Crystal, Space group, Case, Functional, Remark, Result, lab value
Al2Mo, "P6/mmm, #191", -, DFT (PBEsol), -, "directionally averaged resistivity–mean free path product 10.09 10⁻¹⁶ Ω m²; in-plane ρ0 × λ (⊥ c) 10.57 10⁻¹⁶ Ω m²; ρ0 × λ (∥ c) 9.249 10⁻¹⁶ Ω m²; Poisson's ratio νH in the Hill approximation 0.305; polycrystalline longitudinal elastic wave velocity vl 6.826 km/s; speed of sound (shear waves, polycrystal) 3.614 km/s", -
anti-CdI2-type Ag2F, -, +2% uniaxial strain along [1-100], r2SCAN meta-GGA, -, lowest q = 0 optical phonon frequency ν_opt (minus sign if imaginary) 78.72 cm⁻¹, -
ilmenite-type TiMgO3, -, at 7.5 GPa, DFT (PBEsol), -, calculated minimum direct energy gap 3.683 eV, "TiMgO3 (geikielite, R-3) at ambient pressure: band gap = 3.7 eV"
EuLi2Ge, "Pmmn, #59", -, r2SCAN meta-GGA, -, maximum local magnetic moment 6.84 μB; magnetic polarization J 0.93 T; absolute value of the spin polarization at EF 91 %; energy by which FM order is favored over the best competing order 11 meV per magnetic atom, -
Au3La3Ca4, "P63mc, #186", -, r2SCAN meta-GGA, -, crystal density 5.99 g/cm³; E_hull (compound itself excluded from the hull) 43 meV per atom; cohesion energy 3.58 eV/atom; total DOS at the Fermi energy 1.41 per eV per atom, -
Ta2BSe2, "R-3m, #166", -, r2SCAN+D4, -, magnetic moment per atom 0.00 μB per atom, -
ReV3, "Pm-3n, #223", -, DFT (PBE), -, calculated band-gap energy 0.00 eV, "band gap = 0 eV (A15, a metal, no gap)"
Zn2HgS3, "I-4m2, #119", -, GLLB-SC, -, conduction-band effective mass 0.16 m_0, -
GaCaSiN3, "Cc, #9", -, DFT (PBE), -, crystal density 4.03 g/cm³; E_hull (compound itself excluded from the hull) -9 meV per atom; cohesion energy 5.12 eV/atom, -
hexagonal diamond Si, -, "+1% biaxial strain in the (10-10) plane, other dimensions held", GW (G₀W₀@LDA), -, calculated band-gap energy 0.95 eV, "unstrained Si (4-layer polytype, P63/mmc): band gap = 1.2 eV (optical transmission)"
ReTlO4, "Pnma, #62", -, r2SCAN meta-GGA, -, atomic volume 18.2 Å³ per atom, ReTlO4 (P21/c): volume = 18.22 Å³/atom (diffraction)
Sr2CoRuO6, C2/m, -, r2SCAN+U, -, crystal density 5.98 g/cm³; E_hull (compound itself excluded from the hull) -16 meV per atom, -
rhombohedral graphite (C), R-3m, "sheet, 3 layers", DFT (PBEsol), doubtful: it includes the strain energy of another functional's geometry, cleaving energy 0.01 J m-2, -
NdMg3Pt3In2, Amm2, -, r2SCAN meta-GGA, -, crystal density 9.27 g/cm³; E_hull (compound itself excluded from the hull) 78 meV per atom; total DOS at the Fermi energy 0.44 per eV per atom, -
SnAg2Y, "Fm-3m, #225", -, LAK, -, lowest q = 0 optical phonon frequency ν_opt (minus sign if imaginary) 76.69 cm⁻¹, -
fluorite CdF2, -, -, PBEsol+D3, -, atomic volume 13.0 Å³ per atom, volume = 13.03 Å³/atom (diffraction)
hcp La, P63/mmc, -, DFT (PBEsol), -, electronic DOS in a window of about ±0.2 eV centered on the Fermi energy 1.825 states/eV per atom; isotropic shear modulus μ (Hill approximation) 13.05 GPa; VRH Young's modulus 33.72 GPa; elastic stiffness c11 47.61 GPa; elastic stiffness c12 10.60 GPa; elastic stiffness c13 19.22 GPa, "La (dhcp, P63/mmc): shear modulus = 14.9 GPa, Young's modulus = 36.6 GPa (300 K)"
D022 TaNi3, I4/mmm, -, r2SCAN meta-GGA, -, magnetic moment per atom 0.00 μB per atom, -
B2 ZnAu, "Pm-3m, #221", -, DFT (PBE), -, electronic DOS in a window of about ±0.2 eV centered on the Fermi energy 0.236 states/eV per atom; Fermi velocity averaged over the Fermi surface 15.44 10⁵ m/s; direction-averaged ωp 9.449 eV; directionally averaged resistivity–mean free path product 8.415 10⁻¹⁶ Ω m², -
MoTe2, -, "two-dimensional structure, -0.5% biaxial strain in its plane", r2SCAN meta-GGA, -, lowest q = 0 optical phonon frequency ν_opt (minus sign if imaginary) 117.7 cm⁻¹, -
MnGeO4, "I41md, #109", -, r2SCAN meta-GGA, -, modulus of rigidity (G) 140 GPa; modulus of elasticity in tension 355 GPa, -
InScYN3, "P3m1, #156", -, PET-OMat-S+D3(BJ) (machine-learned potential), -, lowest q = 0 optical phonon frequency ν_opt (minus sign if imaginary) 106.5 cm⁻¹, -
LiTaS3, Cmcm, -, r2SCAN meta-GGA, -, crystal density 5.48 g/cm³; cohesion energy 4.88 eV/atom, -
CuS, "P-6m2, #187", "wavelength: 633, thickness: 200", DFT (PBEsol), -, a* value -12; b* value -6; C* 13; solar-weighted absorptance of a planar surface 60 %; daylight transmittance at a film thickness of 200 nm 2 %; width of the energy window where the principal components of Re ε differ in sign 0.83 eV, -